First-principles data

r2SCAN run on orthorhombic Cd2MgSe2S (space group Cmc21) finished: formation energy from the elements = -1.03 eV per atom
HSE06 run on monoclinic C8H13NO3S (space group P21) finished: calculated band gap = 6.53 eV
a dielectric-dependent hybrid + SOC run on SrSnO3/CaZrxHf1−xO3 (x = 0.75) heterojunction on a (001) PbHf0.5Ti0.5O3 substrate finished: VBO (SrSnO3 relative to CaZr0.75Hf0.25O3) = -0.222 eV, calculated band gap of SrSnO3 = 4.383 eV, calculated band gap of CaZr0.75Hf0.25O3 = 6.223 eV
DD-r2SCANH with spin-orbit coupling run on scheelite-type MoBaO4 (space group I41/a), single point on the r2SCAN geometry finished: calculated band gap = 7.05 eV; vs expt.: optical gap 4.3 eV (scheelite, powder, solid-state synthesis at 900 C, crystallite size 154 nm, UV-Vis absorption)
r2SCAN+U run on orthorhombic CoSm2BaO5 (space group Imm2) finished: bulk modulus K = 131 GPa
r2SCAN run on monoclinic GaSc4AsTe2 (space group P2/m) finished: bulk modulus K = 72 GPa
r2SCAN+rVV10 run on PbFCl-type LaSF(001) covered by orthorhombic InGaN2(100) [wurtzite (11-20)] finished: work of separation W_sep = 1.97 J m-2, shortest film–substrate distance = 2.32 Å, interface dipole = 0.0728 eV
r2SCAN run on tetragonal MnVAs (space group P4/nmm), As(3d) photoemission peak, reference: arsenic, in space group 166 finished: Fermi-level-referenced binding energy (BE) = 41.15 eV, core-level binding energy shift = -0.55 eV, initial-state term of the binding energy shift ΔEB = -0.58 eV, core-hole screening contribution to the binding energy shift = 0.03 eV
HSE06 + SOC run on orthorhombic GaLaCaO4 (space group Pnma), valence-band holes (remark: The holes are so heavy that they may hop rather than move in bands, which the calculation assumes) finished: maximum power factor divided by relaxation time at 300 K = 9.6 ×10¹⁰ W/(m K² s), maximum power factor divided by relaxation time at 600 K = 12 ×10¹⁰ W/(m K² s), maximum power factor divided by relaxation time at 900 K = 12 ×10¹⁰ W/(m K² s)
r2SCAN run on orthorhombic CoWB (space group Pnma) finished: V/N = 10.1 Å^3/atom; vs expt.: volume 10.20 Å³/atom (diffraction)
HSE06 run on Yb2CrO6 (space group C2/c) finished: calculated minimum direct energy gap = 2.98 eV
r2SCAN+rVV10 run on monoclinic WF3 (space group C2/m), +1.6% (001) biaxial strain finished: unit cell dimension a = 4.610 Å, cell length b = 7.980 Å, length of lattice vector c = 5.376 Å, ρ_calc = 8.441 g/cc, mean nearest-neighbour distance = 2.061 Å, shortest W–neighbor distance in the first coordination shell = 2.059 Å
r2SCANh run on trigonal Ti2ZrZn3N6 (space group P31m) finished: high-frequency dielectric constant ε∞ = 8.68, lowest zone-centre optical mode frequency = 80 1/cm, highest Γ-point phonon frequency including LO–TO splitting = 750 1/cm
r2SCAN run on tetragonal TiZr4C4 (space group I4/m) finished: near-Fermi-level density of states (DOS, window half-width ≈ 0.2 eV) = 0.284 states/eV per atom, Hill shear modulus = 137.2 GPa, Young's modulus (Voigt–Reuss–Hill average) = 330.3 GPa, c11 = 363.5 GPa, c12 = 93.68 GPa, c13 = 85.33 GPa
r2SCAN run on hexagonal MnGe (space group P6/mmm) finished: Re(ε) at 633 nm = 5.7, imaginary part of the dielectric function at 633 nm = 22
r2SCAN run on Sm(IO3)3 (space group P21/c) finished: C11 = 72.3 GPa, C12 = 26.5 GPa, C13 = 15.9 GPa, C22 = 52.5 GPa, C23 = 9.7 GPa, C33 = 81.0 GPa
PBEsol run on orthorhombic AlIn2 (010) (space group Fddd), 7.2-Å-thick slab finished: work function Φ = 4.11 eV
HSE06 + SOC run on rhombohedral AuCoSe2 (space group R-3m) finished: intrinsic charge-carrier density (ni, 300 K) = 1.7e+16 cm^-3, intrinsic charge-carrier density (ni, 600 K) = 1.6e+18 cm^-3, intrinsic charge-carrier density (ni, 900 K) = 1e+19 cm^-3
r2SCAN+rVV10 with HSE06 band edges run on monoclinic Sn2Mg2As3P (space group C2), H in an interstitial position, at the defect's most favorable μ limit finished: formation energy with the Fermi level at midgap = 1.34 eV
r2SCAN run on NaMn5S8 (space group P1) finished: formation energy from the elements = -0.95 eV per atom
LDA run on NaCl-type KBr finished: high-frequency dielectric constant ε∞ = 2.76; vs expt.: electronic permittivity 2.33 (NaCl structure, square of refractive index)
PBEsol run on rhombohedral AuBa2As (space group R-3m) finished: Hill shear modulus = 13.65 GPa, Young's modulus (Voigt–Reuss–Hill average) = 35.23 GPa, E − E(Fm-3m) = 91.27 meV/atom, ν_VRH = 0.291, polycrystalline P-wave velocity = 2.709 km/s
HSE06 run on tetragonal CdAu2SiTe4 (space group I-42m) finished: formation energy from the elements = -0.20 eV per atom
EAM (force field) run on tetragonal AlFe2Ti (space group P4/mmm), -2.25% (100) biaxial strain finished: strain energy Es = 3.328 meV/atom, ⟨σ∥⟩ (tension positive) = -1.454 GPa